Na2Mg2(C2O4)3·2H2O [P21/c, no. 14] | HSE | theoretical smallest direct gap: 5.49 eV | theoretical band gap with SOC: 5.49 eV
PrCo2Al8 [Pbam, no. 55] | r²SCAN | ΔHf: -0.44 eV atom⁻¹
AuCu4Ag [F-43m] | HSE | lowest zone-center optical phonon frequency (negative if imaginary): 55.28 cm⁻¹
Cu2O3 [R-3c, no. 167] | r²SCAN | lattice vibrational free energy at 50 K: 68 meV per atom | lattice vibrational free energy at 100 K: 67 meV per atom | lattice vibrational free energy at 200 K: 61 meV per atom | lattice vibrational free energy at 298 K: 48 meV per atom | lattice vibrational free energy at 600 K: -29 meV per atom | lattice vibrational free energy at 1000 K: -187 meV per atom
CaLa12Ni6 [Im-3, no. 204] | r²SCAN | magnetic moment: 0.09 μB/atom
Li6CdI8 [Fm-3m] | r2SCAN+rVV10 | EFG Vzz (Li): 0.00 ×10²¹ V/m² | EFG Vzz (Cd): 0.00 ×10²¹ V/m²
TiPt3Se8 [P-3m1, no. 164], neutral platinum monovacancy (VPt) (site 2 of 2), 36-atom cell, μi = μi(pure element) | HSE06+D3(BJ) (remark: doubtful: it includes the strain energy of another functional's geometry) | formation energy: 3.91 eV
Sr4Ag [Pm-3m, no. 221] | r²SCAN | magnetic moment: 0.03 μB/atom
c-BN | r²SCAN | pressure shift rate of the highest-frequency vibrational mode: 3.3 cm-1/GPa | Grüneisen parameter γi of the highest-wavenumber mode: 1.24 | γ_min for phonon modes with ω ≥ 50 cm-1: 1.24 | bulk modulus (K): 392 GPa; vs experiment: bulk modulus 369 GPa (cubic)
GaAlIn3BP6 [Cm, no. 8] | GGA-PBEsol | directionally averaged hole effective mass (harmonic mean): 0.251 m0
LaYO3 [Ibca] | r²SCAN | magnetic moment: 0.00 μB/atom
WMoRu4Ir2 [Amm2, no. 38] | r²SCAN | λ: 0.358 | 300 K electron mean free path: 8.726 nm
Fe2Ru2Ir5 [C2/m, no. 12] | r²SCAN | maximum spin moment within an atomic sphere: 3.02 Bohr magnetons
AlSb [F-43m], -3% uniaxial strain along [111], other dimensions held | revPBE0 | theoretical lowest direct band-gap energy E_dir: 2.936 eV; vs experiment: unstrained AlSb (F-43m): smallest direct gap 2.22 eV
TeSe2 [C2, no. 5], -3% [010] uniaxial strain, lateral dimensions fixed | PET-OMat-S+D3(BJ) (machine-learned potential) (remark: doubtful: it relaxed to a cell whose proportions differ from the given one's by over 8%) | lowest zone-center optical phonon frequency (negative if imaginary): 64.63 cm⁻¹
amorphous 37Ta2O5·50.7MgO·12.3HfO2 | r2SCAN+rVV10 (remark: a learned potential made the glass) | harmonic cV at 100 K: 0.142 J/g·K | harmonic cV at 150 K: 0.215 J/g·K | harmonic cV at 200 K: 0.273 J/g·K | harmonic cV at 250 K: 0.317 J/g·K | harmonic cV at room temperature: 0.349 J/g·K | harmonic cV at 400 K: 0.392 J/g·K
C7H3Br2N [C2/m, no. 12] | r2SCAN+rVV10 | conduction-band density-of-states effective mass: 6.1 m0 | CB effective density of states at room temperature: 3.8e+20 cm^-3 | gap to the next-higher conduction band: 0.02 eV | hole effective mass mh*: 6.7 m0 | valence-band density-of-states effective mass: 7.7 m0 | effective density of states for holes at room temperature: 5.3e+20 cm^-3
YSn3S6 [P21/m] | r²SCAN | Y 4d projected DOS at the Fermi level (states/eV per Y atom): 0.19 | Sn 5s projected DOS at the Fermi level (states/eV per Sn atom): 0.27 | Sn 5p projected DOS at the Fermi level (states/eV per Sn atom): 0.088 | S 3p projected DOS at the Fermi level (states/eV per S atom): 0.23
CsKNaAs [P-3m1, no. 164] | r2SCAN+rVV10 | EFG Vzz (Cs): -0.39 ×10²¹ V/m² | asymmetry parameter η of the Cs EFG tensor: 0.00 | absolute value of the nuclear quadrupole coupling constant of cesium: 0.033 MHz | position of the highest-frequency peak in the cesium NQR spectrum: 0.007 MHz | EFG Vzz (K): -0.75 ×10²¹ V/m² | asymmetry parameter η of the K EFG tensor: 0.00
BClBrI [P21/m, no. 11], (010) biaxial strain, ε = +0.5% | G0W0+BSE | Eb (lowest direct exciton): 2.614 eV | first bright exciton energy EX: 5.154 eV | n at 589 nm including e–h interaction: 1.700
Cr7(PO4)6 [P-1, no. 2] | r2SCAN+U | elastic shear modulus: 69 GPa | tensile modulus: 178 GPa
Mn6Ni16As7 [Fm-3m] | r²SCAN | dielectric loss factor ε″ at 633 nm wavelength: 16
chalcopyrite MgSnP2 | r²SCAN | average net Bader charge per Mg atom: 1.62 e | average net Bader charge per Sn atom: 1.05 e | average net Bader charge per P atom: -1.34 e
SrAuSi3 [I4mm, no. 107] | r2SCAN+D3 | unit-cell edge length a: 4.392 Å | lattice parameter c: 9.880 Å; vs experiment: a = 4.409, c = 9.947 Å
Li4Cl3Br [Pm-3m, no. 221] | r²SCAN | static k value: 17.3
Ca2Ru2SnSi [P4mm], 119Sn Mössbauer spectrum | r²SCAN | Sn isomer shift δ (vs. CaSnO3 or SnO2): 1.67 mm/s | nuclear quadrupole splitting of Sn: 0.35 mm/s | EFG Vzz (Sn): -4.27 ×10²¹ V/m² | asymmetry parameter η of the Sn EFG tensor: 0.00
MgSe2 [C2/m, no. 12], (010)-oriented surface, film thickness 8.9 Å | MS0 | surface electron affinity (EA): 4.52 eV
MnPd3Cu [C2/c, no. 15] | r²SCAN | shortest Pd–Cu bond length: 2.64 Å | shortest Mn–Pd bond length: 2.65 Å
Ba5AuZn4 [P4/mmm] | r²SCAN | bulk modulus K: 25 GPa
NbNiSn [F-43m, no. 216], (110)-oriented surface, film thickness 6.3 Å | r²SCAN | mean NN distance: 2.537 Å | separation of the film's two opposite outermost atomic planes: 4.625 Å | smallest interatomic separation: 2.457 Å
Cs2AgSbCl6 double perovskite [Fm-3m, no. 225] | r2SCAN+rVV10 | theoretical smallest direct gap: 2.65 eV | theoretical band gap with SOC: 1.52 eV
K3CeNp3S8 [R-3m, no. 166] | r2SCAN+rVV10 | ΔHf: -1.97 eV atom⁻¹